Computed values

Q: What does r²SCAN give for Mn12Zn4CN3 (space group P4/mmm)?
A: The electrons per atom (filled shells, Mn 3d) is 5.6, the band centre from the Fermi level (filled shells, Mn 3d) is -3.03 eV, the electrons per atom (filled shells, Zn 3d) is 10, the band centre from the Fermi level (filled shells, Zn 3d) is -7.53 eV, the electrons per atom (filled shells, C 2p) is 3.6 and the band centre from the Fermi level (filled shells, C 2p) is -4.94 eV.

Q: What does r2SCAN+rVV10 give for orthorhombic KAlP2S6 (space group Fdd2)?
A: The distance to the next valence band is 0.01 eV.

Task: estimate the r2SCAN with HSE06 band edges result for tin substituting for indium (Sn_In) in monoclinic SrCuInS3 (space group P2_1/m).
Answer: transition level above valence band (+1/0) 0.86 eV, transition level below conduction band (+1/0) 0.81 eV, transition level above valence band (0/-1) 0.87 eV and transition level below conduction band (0/-1) 0.79 eV

Task: estimate the PET-MAD-S 1.6 (machine-learned potential) result for AlSb (biaxially strained by -3.6% in the (001) plane, cell otherwise fixed).
Answer: energy relative to the unstrained cell 29.04 meV/atom and mean in-plane stress, positive in tension -4.675 GPa

Task: estimate the GW (G₀W₀@r2SCAN) result for rhombohedral ordered LiTa0.125Nb0.875O3 (space group R3).
Answer: quasiparticle weight at valence top 0.75, quasiparticle weight at conduction bottom 0.79 and calculated band gap with spin-orbit coupling 5.35 eV

Q: What does HSE06 give for Nb6WFe (space group Amm2) (on the lattice of V6WFe)?
A: The calculated band gap is 0.00 eV.

As measured, unstrained WAlO4 (C2/m) has a volume of 9.78 Å³/atom (diffraction).
Q: What does LDA give for orthorhombic WAlO4 (space group Cmmm) (-1% isotropic strain within the (001) plane)?
A: The volume is 9.6 Å³/atom.

Task: estimate the r2SCAN+U+rVV10 shifted to the HSE06 gap result for TlCdFe2Br8 (space group P1).
Answer: refractive index at 589 nm (at 49° from b) 2.11, refractive index at 589 nm (at 53° from b) 2.15 and refractive index at 589 nm (at 42° from c) 2.20